Calculations on Li2UTi2S6 in C2/m with r2SCAN yield an energy of formation of -1.65 eV per atom.
With HSE06, we obtain for CuInS₄Sn thiospinel in No. 74 a calculated least direct gap of 1.51 eV. In experiments on CuInS4Sn (I-4), the band gap is 1.4 eV (nanostructure, UV-vis absorption).
With r2SCAN+rVV10, we obtain for amorphous Si₂₃As₁₇Te₆₀ (remark: a learned potential made the glass) an electronic dielectric constant of 11.0 and a static dielectric constant of 16.4.
With derived from displacements and Berry phases for the dielectric response (r2SCAN+U), we obtain for rhombohedral BiFeMnO₆Sr in No. 146 a mean frequency of the polar vibrations of 123 cm⁻¹.
Calculations on LiI in P63mc with r2SCAN+rVV10 yield a mean Bader basin volume (Li) of 4.1 Å³ and a mean Bader basin volume (I) of 59.3 Å³.
Calculations on trigonal Hf₂S₆Ti in No. 164 (+1% isotropic strain within the (0001) plane) with rVV10 yield a lowest optical phonon at the zone centre (negative if imaginary) of -92.09 cm⁻¹.
With r2SCAN, we obtain for trigonal CGeTiV in No. 164 a lowest optical vibration at Γ of 108 cm⁻¹ and a highest vibration at Γ, without the longitudinal shift of 657 cm⁻¹.
With r2SCAN, we obtain for orthorhombic AlCaNi₂ in No. 59 an electrons per atom (filled shells, Ni 3d) of 9.0, a band centre from the Fermi level (filled shells, Ni 3d) of -1.66 eV, an electrons per atom (filled shells, Al 3p) of 2.8 and a band centre from the Fermi level (filled shells, Al 3p) of -2.70 eV.
Calculations on tetragonal Ir₃MgV₂ in No. 123 with HSE06 yield a calculated band gap of 0.00 eV.
Calculations on K3HF2 in Immm with r2SCAN shifted to the HSE06 gap yield an onset of direct absorption at 1 per μm of 5.95 eV, a calculated onset above band gap of 0.58 eV, an onset of direct absorption at 10 per μm of 6.10 eV, a direct absorption at 589 nm of 0.00 per μm and an efficiency of an ideal solar cell 0.5 μm thick by direct absorption of 0.0 %.
With HSE06, we obtain for Ti6CN2 in P-31m (remark: doubtful) a volume of 12.4 Å³ per atom.
With r2SCAN with HSE06 band edges, we obtain for Mg on Ga's site in MgGa4O7 in C2/c (site 8f at 0.12 0.44 0.71) an emission width at 300 K (electron capture at charge 0) of 0.69 eV.